Computed values

| Formula | Symmetry | experiment | Functional | V/N [Å³ per atom] |
|---|---|---|---|---|
| Fe9Co2Mn | P4/mmm, tetragonal | - | MEAM (force field) | 12 |
| Cs2Rb2KSb2As2 | C2/m | - | r2SCAN+rVV10 | 40 |
| RbZnBP2O8 | P-1, triclinic | volume = 13.59 Å³/atom (diffraction) | r2SCAN meta-GGA | 14 |
| TiTaSbO6 | Cc | - | r2SCAN meta-GGA | 12 |
| IrTlPbH6 | P3m1, trigonal | - | r2SCAN meta-GGA | 13 |
| BaCuB2O5 | C2, monoclinic | volume = 13.04 Å³/atom (diffraction) | r2SCAN+U+rVV10 | 13 |
| Bi2Se2Te | Immm | Bi2Se2Te (R-3m): volume = 29.43 Å³/atom (diffraction) | DFT (PBEsol) | 33 |
| Sc4IrAl | F-43m, cubic | - | r2SCAN meta-GGA | 21 |
| ZrOsCoGa | F-43m, cubic | - | r2SCAN meta-GGA | 15 |
| C10H16O4S2 | P-1 | volume = 9.46 Å³/atom (193 K, diffraction) | r2SCAN+rVV10 | 9 |
| Sc2RuAuC | P4/mmm, tetragonal | - | r2SCAN meta-GGA | 16 |
| TaVGeC | P6_3mc, hexagonal | - | r2SCAN meta-GGA | 13 |